crystal; space group; theory; remark; result; measured
phase II phosphorus(V) chloride; -; HSE06; -; "calculated minimum direct band gap 3.17 eV; calculated band gap including spin-orbit coupling 3.17 eV"; -
monoclinic B1 K1 S3; P21/c; HSE06; -; "calculated minimum direct band gap 3.51 eV; calculated band gap including spin-orbit coupling 3.41 eV"; -
C4H8CuN2O6; P21/c; HSE06; -; calculated minimum direct band gap 4.32 eV; -
Li2FeO3; Cmc21; r2SCAN+U; -; calculated minimum direct band gap 0.91 eV; -
Nd2(SO4)3; C2/c; HSE06; 4f levels left out; calculated minimum direct band gap 7.31 eV; -
Ca2Pt3O8; C2/m; HSE06; -; "calculated minimum direct band gap 3.27 eV; calculated band gap including spin-orbit coupling 3.21 eV; calculated min. direct gap (incl. SOC) 3.30 eV"; -
Mn6Al5Si6; I4mm; HSE06; -; calculated minimum direct band gap 0.98 eV; -
rhombohedral Cu1 Hf1 Ir2 Li1 Sn2 Zr1; R3m; HSE06; -; calculated minimum direct band gap 1.03 eV; -
trigonal Cs3 Na1 Np2 O9; P-3m1; HSE06; -; "calculated minimum direct band gap 2.78 eV; calculated band gap including spin-orbit coupling 2.09 eV; calculated min. direct gap (incl. SOC) 2.09 eV"; -
orthorhombic Ag1 K1 Te4 Y2; Cmcm; HSE06; -; calculated minimum direct band gap 1.69 eV; -
rhombohedral Na3 O8 Pd1 Tl3; R-3m; HSE06; -; "calculated minimum direct band gap 2.32 eV; calculated band gap including spin-orbit coupling 2.29 eV; calculated min. direct gap (incl. SOC) 2.29 eV"; -
orthorhombic Co1 Np2 Rb1 S4; Cmcm; HSE06; -; calculated minimum direct band gap 0.14 eV; -
LaCo3O6; C2/m; HSE06; -; "calculated minimum direct band gap 4.17 eV; calculated band gap including spin-orbit coupling 4.12 eV"; -
orthorhombic Cu1 O5 Rh1 Sr2; Cmc21; r2SCAN+U; -; calculated minimum direct band gap 0.46 eV; -
rock-salt NaCl; Fm-3m; HSE06; -; calculated minimum direct band gap 6.68 eV; band gap 8.5 eV (NaCl type)
cubic Ce1 F6 Fr2 Na1; Fm-3m; r2SCAN+U; -; "calculated minimum direct band gap 2.37 eV; calculated band gap including spin-orbit coupling 2.30 eV"; -
NdWBO6; P21; r2SCANh; 4f levels left out; "calculated minimum direct band gap 5.25 eV; calculated band gap including spin-orbit coupling 4.89 eV"; -
Rb2Tc3Se6; C2/c; HSE06; -; "calculated minimum direct band gap 1.53 eV; calculated band gap including spin-orbit coupling 1.51 eV"; -
cubic silicon dioxide; I-43m; HSE06; -; "calculated minimum direct band gap 7.66 eV; calculated band gap including spin-orbit coupling 7.49 eV"; "SiO2 (P42/mnm): optical gap 8.75 eV (single crystal, 290 K, optical absorption threshold); SiO2 (quartz, P3121): band gap 9.0 eV (approximate)"
triclinic C28H20N2; P-1; HSE06; -; "calculated minimum direct band gap 2.29 eV; calculated band gap including spin-orbit coupling 2.24 eV"; -
rhombohedral Ba3 O4 Zn1; R-3c; r2SCAN+rVV10; -; calculated minimum direct band gap 2.53 eV; -
rhombohedral Co1 O12 P3 Ti1 Zn1; R3c; HSE06; -; calculated minimum direct band gap 3.07 eV; -
AgPd(IO3)3; P-1; HSE06, corrected for spin-orbit coupling; it relaxed far from the starting structure; calculated minimum direct band gap 3.44 eV; -
monoclinic Os1 Rh1 S5 Y1; C2/m; r2SCAN+rVV10; -; calculated minimum direct band gap 0.79 eV; -
monoclinic Ca1 Np1 O6 V1; C2/c; r2SCAN; -; "calculated minimum direct band gap 1.55 eV; calculated band gap including spin-orbit coupling 1.40 eV"; -
orthorhombic Ba4 Cd3 Li2 P6; Cmcm; HSE06; -; "calculated minimum direct band gap 1.13 eV; calculated band gap including spin-orbit coupling 1.08 eV"; -
Pr2H2Br3Cl; P3m1; HSE06; 4f levels left out; calculated minimum direct band gap 4.78 eV; -
triclinic barium hexafluoroarsenate; P-1; HSE06; -; "calculated minimum direct band gap 8.02 eV; calculated band gap including spin-orbit coupling 8.02 eV"; -
triclinic ordered AlTe0.5S2.5; P1; r2SCAN+rVV10; -; calculated minimum direct band gap 1.75 eV; -
triclinic C2 Mn1 Na1 O6; P-1; HSE06; -; calculated minimum direct band gap 3.05 eV; -
willemite (zinc orthosilicate); -; B3LYP; -; calculated minimum direct band gap 4.97 eV; band gap 5.4 eV (willemite)
rhombohedral Ca1 Co1 F6; R-3; HSE06; -; calculated minimum direct band gap 3.83 eV; -